Crystal; Space group; Case; Theory; Remark; Result; measured
K2BaThTe4; P2/m, no. 10; -; r²SCAN+rVV10; -; average electron effective mass 0.75 mₑ; -
K2Mo2O3(O2)4·4H2O; P-1, no. 2; -; r2SCAN; -; "E above hull 109 meV/atom; crystal binding energy relative to isolated atoms 4.03 eV per atom; density 2.71 g/cm³"; -
Ca2In2Bi3; C2/m, no. 12; -; r²SCAN+rVV10; -; "imaginary part of the interband dielectric function at 0.5 eV 5.2; imaginary part of the interband dielectric function at 0.75 eV 6.4; imaginary part of the interband dielectric function at 1 eV 8.3; imaginary part of the interband dielectric function at 1.25 eV 10; imaginary part of the interband dielectric function at 1.5 eV 13; imaginary part of the interband dielectric function at 2 eV 22"; -
TiFeZn4; F-43m, no. 216; -; r²SCAN+SOC; -; "orbital moment μL of Ti for spins parallel to the a axis -0.031 Bohr magnetons; orbital moment μL of Fe for spins parallel to the a axis 0.051 Bohr magnetons"; -
HfP2O6F2; P-3m1, no. 164; hole transport; r²SCAN+SOC; -; "maximum PF/τ at 300 K 9.4 ×10¹⁰ W/(m K² s); maximum PF/τ at 600 K 17 ×10¹⁰ W/(m K² s); maximum PF/τ at 900 K 22 ×10¹⁰ W/(m K² s)"; -
La6Si2Te3Se; C2/m, no. 12; -; r²SCAN+rVV10; -; mean atomic volume 31.8 Å³/atom; -
zinc germanium dinitride (ZnGeN2); R3m, no. 160; -; rev-vdW-DF2; -; frequency of the lowest Γ-point optical mode (negative values denote imaginary frequencies) 121.0 cm⁻¹; -
Pt3Si; P2_1/m, no. 11; -; r2SCAN; -; calculated band gap including spin-orbit coupling 0.00 eV; -
SO3; Ama2; -; HSE06; -; "calculated Eg (direct) 6.66 eV; calculated band gap including spin-orbit coupling 6.62 eV"; -
C2H6N8O3; P-1; -; r²SCAN+rVV10 shifted to the HSE06 gap; -; "direct absorption onset at α = 1 μm⁻¹ 3.02 eV; calculated blueshift of the absorption onset from the bandgap 0.07 eV; direct absorption onset at α = 10 μm⁻¹ 3.33 eV; α at 589 nm (direct transitions only) 0.00 per μm; ideal PCE at 0.5 μm absorber thickness (direct transitions only) 4.2 %"; -
Cs2Pd3Se4; Fmmm, no. 69; -; HSE06; -; calculated VBM–CBM gap 1.81 eV; -
InNiSn; P42/mmc; -; PET-OMat-S (machine-learned potential); -; mean atomic volume 20.5 Å³/atom; -
LaNi2Ga2; Fddd, no. 70; -; r2SCAN; -; "bare Drude plasma energy 3.38 eV; lowest principal unscreened plasma frequency 2.90 eV; lowest-energy plasmon 13.65 eV; plasmonic figure of merit −ε′/ε″ at 633 nm 0.20; solar-weighted absorptance of an optically thick sample 42 %; fraction of daylight transmitted by a 10-nm-thick film 34 %"; -
Rb2Pd(NO2)2Cl2; Cmce, no. 64; -; r2SCAN; -; calculated VBM–CBM gap 1.98 eV; -
TlBa2Cu2AmO7; Pmm2, no. 25; -; r²SCAN+U; -; "per-atom electron population of the occupied Tl(6s) states 0.9; centre of gravity of the occupied Tl 6s states with respect to the Fermi energy -6.29 eV; per-atom electron population of the occupied Tl(6p) states 0.8; centre of gravity of the occupied Tl 6p states with respect to the Fermi energy -3.37 eV; per-atom electron population of the occupied Ba(5p) states 5.9; centre of gravity of the occupied Ba 5p states with respect to the Fermi energy -11.93 eV"; -
ScAgAu; I4mm, no. 107; -; r2SCAN; -; formation enthalpy -0.62 eV per atom; -
Cu2B2SeS3; C2; S on B's site, in the growth that favours it most; r²SCAN with HSE06 band edges; further charges may be stable; E_form (EF at midgap) 3.84 eV; -
Co3O2(BO3) ludwigite; -; -; r²SCAN+U; -; calculated VBM–CBM gap 1.73 eV; -
NaMnO2; P-1; on the lattice of AgMnO2; PBEsol+SOC; -; "largest on-site spin moment 3.368 Bohr magnetons; maximum absolute m_orb over all atomic sites 0.012 Bohr magnetons"; unstrained NaMnO2 (P-1): ordered moment 2.92 μB (for Mn, neutron powder diffraction)
WOs2Ir; Cmcm, no. 63; -; r2SCAN; -; "TDDFT reflectance at 58.4 nm 41.8 %; TDDFT reflectance at 30.4 nm 0.97 %; TDDFT absorption depth at 58.4 nm 3.7 nm; TDDFT absorption depth at 30.4 nm 16.8 nm"; -
HfTa2B6; P6/mmm, no. 191; -; r2SCAN; -; "total DOS at the Fermi energy calculated with SOC 0.24 per eV per atom; atomisation energy per atom including spin-orbit effects 7.28 eV per atom"; -
monolayer BiTeBr stacked on monolayer GeH; -; -; HSE06 with r²SCAN's spin-orbit shift; unreliable, as it has next to no gap; "calculated energy gap of the bottom layer 1.95 eV; calculated energy gap of the top layer 1.41 eV"; -
Ca5As4P4; C2/m; -; HSE06; -; "calculated largest eigenvalue gap in the neighborhood of the Fermi level 1.675 eV; calculated energy gap between occupied and unoccupied states 1.675 eV"; -
MgPt5Au2; I4/mmm, no. 139; -; r2SCAN; -; "shear modulus of elasticity 55.2 GPa; Young's modulus of elasticity 152 GPa; Poisson's coefficient ν 0.38; density 18.3 g/cm³; bulk modulus (K) 203 GPa; AU 0.30"; -